{"compound": "Pt4Mo5", "space_group": "I4/mmm, #139", "method": "r²SCAN", "energy above hull [meV/atom]": 101, "cohesive energy [eV/atom]": 5.86, "states at Fermi level [per eV per atom]": 0.75, "unenhanced Sommerfeld coefficient [mJ/(mol K²)]": 15.84, "density [g/cm³]": 15.18, "formation energy with spin-orbit coupling [eV/atom]": -0.204}
{"compound": "C5H6O4", "space_group": "P-1, #2", "method": "r²SCAN+rVV10", "vibrational entropy (50 K) [J/(mol K)]": 21, "vibrational entropy (100 K) [J/(mol K)]": 57, "vibrational entropy (200 K) [J/(mol K)]": 120, "vibrational entropy (298 K) [J/(mol K)]": 171, "vibrational entropy (600 K) [J/(mol K)]": 303, "vibrational entropy (1000 K) [J/(mol K)]": 440}
{"compound": "AlIrNb", "space_group": "P-62m, #189", "method": "r²SCAN", "energy above hull [meV/atom]": 50, "cohesive energy [eV/atom]": 6.44, "states at Fermi level [per eV per atom]": 0.41, "unenhanced Sommerfeld coefficient [mJ/(mol K²)]": 2.94, "density [g/cm³]": 11.08, "formation energy with spin-orbit coupling [eV/atom]": -0.721}
{"compound": "TbTiTaN4", "space_group": "Pnma", "method": "PET-OMat, harmonic, at constant volume, on a structure that the potential relaxed and DFT didn't", "harmonic heat capacity at 298 K by a learned potential [J/(mol K)]": 132.3}
{"compound": "Ag2Ga in which zinc replaces 4 of 18 silver atoms", "method": "r²SCAN", "volume change on forming from the elements [%]": -5.89, "heat of formation [eV/atom]": 0.0188, "energy above competing phases [eV/atom]": 0.034}
{"compound": "nickel diselenide (NiSe2)", "space_group": "R-3m, #166", "method": "PBEsol+DMFT", "electronic heat capacity coefficient γ [mJ/(mol K²)]": 6.144, "experimental value": "NiSe2 (Pa-3): Sommerfeld coefficient 8.49 mJ/(mol K²) (by heat capacity)"}
{"compound": "Co2NiCu", "space_group": "R-3m", "method": "r²SCAN", "energy above hull [meV/atom]": 95, "cohesive energy [eV/atom]": 4.42, "states at Fermi level [per eV per atom]": 0.85, "unenhanced Sommerfeld coefficient [mJ/(mol K²)]": 8.00, "density [g/cm³]": 9.14}
{"compound": "manganese orthovanadate (Mn3V2O8)", "space_group": "Cmce, #64", "method": "r²SCAN+U, quasi-harmonic to first order, at constant pressure, with the electrons' part, if any", "heat capacity at constant pressure at 300 K by r2SCAN+U [J/(mol K)]": 250}